First-principles data

ordered Zr0.5Ti0.5As in P6_3mc, #186; r2SCAN; 4d-projected local density of states at the Fermi level per eV per zirconium atom 0.53; 3d-projected local density of states at the Fermi level per eV per titanium atom 0.95; 4s-projected local density of states at the Fermi level per eV per arsenic atom 0.003; 4p-projected local density of states at the Fermi level per eV per arsenic atom 0.042
AgScCr2O8 in I-4m2, #119; r2SCAN; electronic dielectric constant 5.78; ionic dielectric constant ε_ion 13.8; refractive index 2.40; Δn 0.101; below-bandgap Fresnel reflectance 0.170; optical polarizability 21.7 Å³ per formula unit
Be2Si2P3Sb in C2, #5; PET-OMat-S (machine-learned potential); B0 79 GPa
LiHoS2 in R-3m, #166; HSE06 (remark: 4f levels left out); calculated energy band gap 2.9 eV
C4H8B8N2 in C2/c, #15; r²SCAN+rVV10 shifted to the HSE06 gap; refractive index extrapolated to infinite wavelength 1.81; electronic dielectric constant 3.26; n at 589 nm 1.84; Δn (long-wavelength limit) 0.298; birefringence value (Δn) at λ = 589 nm 0.329; Abbe value 32
AgBi2S4 in Fd-3m; r²SCAN+rVV10; D(EF) 0.49 per eV per atom
Ba2SrNp3N8 in R3m, #160; r2SCAN; conduction-band density-of-states effective mass 4.0 m0; Nc at 300 K 2e+20 per cm³; energy offset of the next same-spin conduction band 0.00 eV; spin splitting between the conduction band edges 0.16 eV; effective mass of a hole (m*h) 11 m0; valence band DOS mass 14 m0
marcasite-type NiSb2(010) grown on cubic Ge(111), coincidence cell 4; r²SCAN+rVV10 (remark: this method failed a lab check: work of separation); interfacial work of separation 1.43 J m-2
CaLa2Se4 in Cmcm, #63; r²SCAN+rVV10 shifted to the HSE06 gap; calculated E_onset − Eg 0.60 eV; lowest photon energy with direct absorption coefficient α_dir ≥ 10 μm⁻¹ 2.95 eV; direct absorption coefficient at 589 nm 0.00 per μm; ideal solar cell efficiency for a 0.5 μm thick absorber with direct absorption only 9.6 %
Na2UBr6 in P-3m1, #164; r²SCAN+U; gravimetric heat capacity at constant volume (298 K) 0.287 kJ/(kg K)
InO in I4/mmm; r2SCAN; axial strain εa (%) at a volume strain of 1% 0.34; percentage change in lattice constant c for a volume change of 1% 0.32
Co(SO4)2 in C2/m; r²SCAN+U+rVV10 and HSE06; vibrational frequency with the highest IR intensity 967 cm-1; IR intensity of the most intense mode 3133 km/mol; infrared intensity sum 8941 km/mol; max. polar LO freq. 1344 cm-1
half-Heusler TbPtSb, C dopant on a Sb site (C_{Sb}); r²SCAN with HSE06 band edges (remark: 4f levels left out); (0/−1) defect level above the top of the valence band 0.01 eV; (0/−1) defect level below the bottom of the conduction band 0.80 eV
Hf3Ti2Cu3 in Immm, #71; r2SCAN; net spin moment 0.0 μB per atom
ZnGaON in Pmc2_1, #26; r²SCAN with spin–orbit coupling; valence-band spin splitting 3 meV; magnitude of the conduction-band spin splitting 0.00 meV
C12H14N6O in Cc, #9; r²SCAN+rVV10; average Bader volume of C 10.5 Å3; average Bader volume of H 6.4 Å3; average Bader volume of O 13.1 Å3; average Bader volume of N 12.4 Å3
C15 ZrW2(110) grown on cubic RbHgF3(110); r²SCAN+rVV10 (remark: this method failed a lab check: work of separation); interfacial work of separation 3.74 J m-2
KCo2Se2 in I4/mmm, #139, NSP calculation; r2SCAN; calculated energy band gap 0.0 eV
amorphous O-Ti (33.3 at.% Ti, balance O), Sc dopant on a Ti site (Sc_{Ti}), site-to-site average; HSE06 (remark: this method failed its lab check; a learned potential made the glass; the carrier often lies away from the defect); (0/−1) defect level above the top of the valence band 1.20 eV; (0/−1) defect level below the bottom of the conduction band 3.04 eV
Ti2TaAlIr4Co8 in Fmm2, #42; PBEsol; cell volume per atom 12 A^3/atom
β-disodium disulfide, biaxially strained by +2% in the (0001) plane; PBEsol; frequency of the lowest Γ-point optical mode (negative values denote imaginary frequencies) 66.93 cm-1; orientation-averaged phonon thermal conductivity at 300 K 1.237 W m⁻¹ K⁻¹; κL (⊥ c, 300 K) 1.442 W m⁻¹ K⁻¹; c-axis lattice thermal conductivity at 300 K 0.828 W m⁻¹ K⁻¹; isotopically pure lattice thermal conductivity κ_pure at 300 K, averaged over x, y and z 1.238 W m⁻¹ K⁻¹
KFeBr3 in Pnma, #62; r²SCAN+U+rVV10; main component Vzz of the EFG tensor at K -0.72 ×10²¹ V/m²; EFG asymmetry parameter η at the K site 0.93; K quadrupolar coupling magnitude 1.06 MHz; highest K NQR frequency 0.599 MHz; main component Vzz of the EFG tensor at Fe 16.8 ×10²¹ V/m²; EFG asymmetry parameter η at the Fe site 0.12
kesterite copper zinc tin selenide, external pressure of 4.5 GPa; PBEsol; cell volume per atom 21 A^3/atom [measured: Cu2ZnSnSe4 (I-42m) at ambient pressure: volume = 22.93 Å³/atom (diffraction)]
SrCoZn6 in P4/mmm; r²SCAN+rVV10; net spin moment 0.2 μB per atom